Calculated properties

Calculations on Yb2MgSi2 [P4/mbm] with r2SCAN yield an absolute local spin moment on Yb including SOC of 0.21 μB.
Calculations on the (010) surface of UGeTe4 [Cmc21] with HSE06, as a correction to r2SCAN+rVV10 yield a surface ionization potential from the HSE06 hybrid functional of 5.30 eV and an E_vac − E_CBM (HSE06, most stable face) of 4.15 eV.
With PBEsol, we obtain for ZrTaSn2S8 [C2/m] a mean atomic volume of 23.0 Å³ per atom.
Calculations on the (101̄1) facet of Nb₃ReOs [R3̄m] with r2SCAN yield a surface energy per unit area of 3.14 J m-2.
With r2SCAN, we obtain for Zr2Si on Si(001), with segregated In an interfacial energy σ of 0.70 J m-2.
With r2SCAN, we obtain for Li₈TaO₆ [P1̄] a hole effective mass at 26° from the normal to the ac plane of 6.5 m_e, a hole eff. mass (11° from ab-plane normal) of 19 m_e and a hole effective mass at 7° from the a axis of 35 m_e.
Calculations on CuPt-ordered Ga₂AsP [R3m] with HSE06 yield an E_f of -0.47 eV/atom.
Calculations on Ti3Cu2In2 [Cmmm] with r2SCAN yield a worst-axis ρ0λ of 55.0 ×10⁻¹⁶ Ω m².
With r2SCAN, we obtain for the (301̄) facet of NaAlTe₂ [C2] a surface energy per unit area of 0.14 J m-2.
Calculations on a dilute Si impurity in YbAuIn [P6̄2m] with r2SCAN (remark: it replaces Au) yield an enthalpy of dissolution per solute atom at saturation of 0.17 eV and a volume change of the host lattice of -3.3 Å³ per solute atom.
Calculations on Zr3Te2 [I4/mmm] with r2SCAN+rVV10 (remark: metallic, and in good metals electrons carry most of the heat) yield a bulk-to-shear modulus ratio of 1.40, a vl of 3.88 km/s, a transverse wave speed cT of 2.35 km/s, a vm of 2.59 km/s, a θD of 262 K and a minimal lattice thermal conductivity (k_min) of 0.55 W/(m K).
Calculations on Sr₂ScGaS₅ [Cmc2₁] with HSE06 yield a computed min. direct gap of 3.06 eV and a computed energy gap including spin-orbit interaction of 2.91 eV.
With r2SCAN, we obtain for Hf₃NbMn₈ [P3m1] a ⟨V_Bader⟩(Hf) of 15.5 Å3, a ⟨V_Bader⟩(Nb) of 17.8 Å3 and a ⟨V_Bader⟩(Mn) of 15.4 Å3.
With r2SCAN+U, we obtain for strontium cobaltite [C222₁] a first-neighbor distance r(Co–O) of 1.82 Å and a first-neighbor distance r(Sr–O) of 2.49 Å.
Calculations on Ti3Ir5 [Cmmm] with r2SCAN yield an ε″ (interband, 3 eV) of 31 and an ε″ (interband, 5 eV) of 12.
With r2SCAN, we obtain for CaPd2Ag [P4/mmm] a volume-normalized absorption cross section of a small nanosphere in water (400–700 nm) of 18 μm²/μm³ and a volume-normalized absorption cross section of a small nanosphere in water (700–1350 nm) of 7.1 μm²/μm³.
With r2SCAN+rVV10, we obtain for CsW₃Te₃ [P6₃/m] a rigidity modulus of 19 GPa and a Young's modulus of elasticity of 48 GPa.
Calculations on Na₃Ni₂OsO₆ [C2/m] with r2SCAN+U yield a hole effective mass along the a axis of 3.8 m_e, a hole effective mass along b of 5.4 m_e and a hole effective mass mh* normal to the (001) plane of 39 m_e.
Calculations on Sr₃ZnIn [Cmcm] with r2SCAN (remark: metallic, and in good metals electrons carry most of the heat) yield an electronic thermal conductivity LσT at 300 K (Wiedemann–Franz) of 10 W/(m K), a bulk-to-shear modulus ratio of 1.46, a vl of 3.22 km/s, a transverse wave speed cT of 1.93 km/s, a vm of 2.13 km/s, a θD of 192 K and a minimal lattice thermal conductivity (k_min) of 0.36 W/(m K).
With r2SCAN, we obtain for Y₃Co₄Si₄ [I4̄3m] a first-neighbor distance r(Co–Si) of 2.22 Å and a first-neighbor distance r(Y–Si) of 2.90 Å.
With r2SCAN, we obtain for Hf₄CoP [P4/mcc] (-1.5% [001] uniaxial strain) a mean atomic volume of 17.6 Å³ per atom.
With r2SCAN+U, we obtain for CsCeP4O12 [P21] a first-neighbor distance r(P–O) of 1.47 Å, a first-neighbor distance r(Ce–O) of 2.41 Å and a first-neighbor distance r(Cs–O) of 3.03 Å.
Calculations on K3Cu3P2 [R-3m] with optB86b-vdW yield a mean atomic volume of 22.7 Å³ per atom. As measured, it has a volume of 23.53 Å³/atom (diffraction).
Calculations on a sheet of Te2Se [R3m] (1 layer) with r2SCAN+D3(BJ) yield a cleavage energy of 0.35 J m-2.